DFT results

compound  symmetry  system  measured  theory  volume [Å3/atom]
Ta3V3N10  Amm2  +0.5% biaxial strain in the (001) plane  -  PET-OMAD-S (machine-learned potential)  11.7
hexagonal Gd<sub>5</sub>Si<sub>3</sub>  P6<sub>3</sub>/mcm  -  volume = 25.19 Å³/atom (diffraction)  r²SCAN  25.6
tetragonal ordered AuIn<sub>0.5</sub>Ga<sub>0.5</sub>S<sub>2</sub>  I-4  -  -  r²SCAN  22.6
monoclinic Hf<sub>4</sub>FeNiP<sub>2</sub>  Pm  -  -  r²SCAN  16.3
tetragonal TiNi<sub>2</sub>Al  P4/mmm  -  -  r²SCAN  12.7
Co3Ga  Pm-3m  +2% biaxial strain in the (001) plane  -  OFR2  11.1
rhombohedral ordered Ba<sub>0.2</sub>Sr<sub>0.8</sub>O  R-3m  -  -  r²SCAN  17.8
hexagonal W<sub>2</sub>Co<sub>3</sub>P  P6<sub>3</sub>/mmc  -  -  r²SCAN  11.6
triclinic YNpO<sub>4</sub>(OH)<sub>2</sub>  P-1  -  -  r²SCAN  12.4
orthorhombic MgCo<sub>6</sub>AsP<sub>3</sub>  Amm2  -  -  r²SCAN  11.5
C18H15N3O  P21  -  -  r2SCAN+rVV10  9.4
hexagonal Hf<sub>5</sub>Sn<sub>3</sub>N  P6<sub>3</sub>/mcm  -  -  r²SCAN  19.1